Reported measurements

## Ga (Cmce, 8 atoms per cell, 293 K)
Lab-measured results
unit cell volume: 156.8 Å³, or 19.60 Å³ per atom

## LiFePO4 (Pnma, 28 atoms per cell, diffraction)
Lab-measured results
unit cell volume: 286.7 Å³, or 10.24 Å³ per atom

## AcBrO (P4/nmm, 6 atoms per cell, diffraction)
Lab-measured results
unit cell volume: 135.7 Å³, or 22.62 Å³ per atom

## SbI5F6 (P-1, Z = 3, diffraction)
Lab-measured results
unit cell volume: 998.5 Å³, or 27.74 Å³ per atom

## Cr (bcc, Im-3m, 2 atoms per cell, 298 K)
Lab-measured results
unit cell volume: 24.39 Å³, or 12.19 Å³ per atom

## Cs2NaBiMo3O12 (R3c, hexagonal axes, Z = 12, 300 K, diffraction)
Lab-measured results
unit cell volume: 4026 Å³, or 17.66 Å³ per atom

## Ni5P4 (hP36, P63mc, 36 atoms per cell)
Lab-measured results
unit cell volume: 438.5 Å³, or 12.18 Å³ per atom

## YFeO3 (Pnma, 20 atoms per cell, 295 K, powder XRD)
Lab-measured results
unit cell volume: 225.4 Å³, or 11.27 Å³ per atom

## C23H12OS2 (C2, 152 atoms per cell, 292 K, diffraction)
Lab-measured results
unit cell volume: 1632 Å³, or 10.74 Å³ per atom

## C10H7F3O3 (P-1, Z = 2, 100 K, diffraction)
Lab-measured results
unit cell volume: 464.1 Å³, or 10.09 Å³ per atom

## KCrF3 (tetragonal perovskite, I4/mcm, Z = 4, 258 K, powder XRD)
Lab-measured results
unit cell volume: 293.8 Å³, or 14.69 Å³ per atom

## Tl (hexagonal, P63/mmc, 2 atoms per cell)
Lab-measured results
unit cell volume: 57.33 Å³, or 28.67 Å³ per atom

## C8H4O6U (P-1, 19 atoms per cell, 293 K, diffraction)
Lab-measured results
unit cell volume: 227.5 Å³, or 11.97 Å³ per atom

## SiH17S3N5 (P-1, Z = 2, 123 K, diffraction)
Lab-measured results
unit cell volume: 538.5 Å³, or 10.36 Å³ per atom

## Na3AlP2 (Ibam, Z = 4, diffraction)
Lab-measured results
unit cell volume: 543.1 Å³, or 22.63 Å³ per atom

## CdCO3 (calcite type (otavite), R-3c, hexagonal axes, 30 atoms per cell, 299 K, X-ray diffraction)
Lab-measured results
unit cell volume: 341.7 Å³, or 11.39 Å³ per atom

## Tm2Mn2O7 (Fd-3m, 88 atoms per cell, 30 K, neutron powder diffraction)
Lab-measured results
unit cell volume: 955.6 Å³, or 10.86 Å³ per atom

## CeRhIn5 (tetragonal HoCoGa5-type, P4/mmm, 7 atoms per cell, single crystal, 1.9 K, single-crystal neutron diffraction)
Lab-measured results
unit cell volume: 161.8 Å³, or 23.11 Å³ per atom

## WS2 (3R, R3m, hexagonal axes, 9 atoms per cell)
Lab-measured results
unit cell volume: 158.9 Å³, or 17.65 Å³ per atom

## PuP2H6CO8 (P21/c, Z = 4, 100 K, diffraction)
Lab-measured results
unit cell volume: 714.9 Å³, or 9.93 Å³ per atom

## NbSiAs (P4/nmm, 6 atoms per cell)
Lab-measured results
unit cell volume: 96.26 Å³, or 16.04 Å³ per atom

## MnCl2 (CdCl2 type, R-3m, hexagonal axes, 9 atoms per cell, 298 K)
Lab-measured results
unit cell volume: 209.6 Å³, or 23.28 Å³ per atom

## InPH4O6 (Pbca, 96 atoms per cell, diffraction)
Lab-measured results
unit cell volume: 930.2 Å³, or 9.69 Å³ per atom

## Be13Ce (D2_3, Fm-3c, Z = 8)
Lab-measured results
unit cell volume: 1125 Å³, or 10.04 Å³ per atom

## Ca3SnO (Pm-3m, 5 atoms per cell, diffraction)
Lab-measured results
unit cell volume: 113 Å³, or 22.59 Å³ per atom

## CaMgSn (Pnma, 12 atoms per cell)
Lab-measured results
unit cell volume: 320.1 Å³, or 26.68 Å³ per atom

## TlFeBr4 (Pnna, 24 atoms per cell, diffraction)
Lab-measured results
unit cell volume: 813.9 Å³, or 33.91 Å³ per atom

## SnZn2O4 (H1_1 (spinel type), Fd-3m, 56 atoms per cell, diffraction)
Lab-measured results
unit cell volume: 647.2 Å³, or 11.56 Å³ per atom

## NiAs2O4 (PbPb2O4 type, P42/mbc, 28 atoms per cell)
Lab-measured results
unit cell volume: 382.3 Å³, or 13.65 Å³ per atom

## Mg3As2 (Pn-3m, 10 atoms per cell, diffraction)
Lab-measured results
unit cell volume: 227 Å³, or 22.70 Å³ per atom

## Co2MnSi (Heusler, Fm-3m, 16 atoms per cell)
Lab-measured results
unit cell volume: 179.9 Å³, or 11.24 Å³ per atom

## PrH6C3O9 (P21/c, 76 atoms per cell, 298 K, diffraction)
Lab-measured results
unit cell volume: 823 Å³, or 10.83 Å³ per atom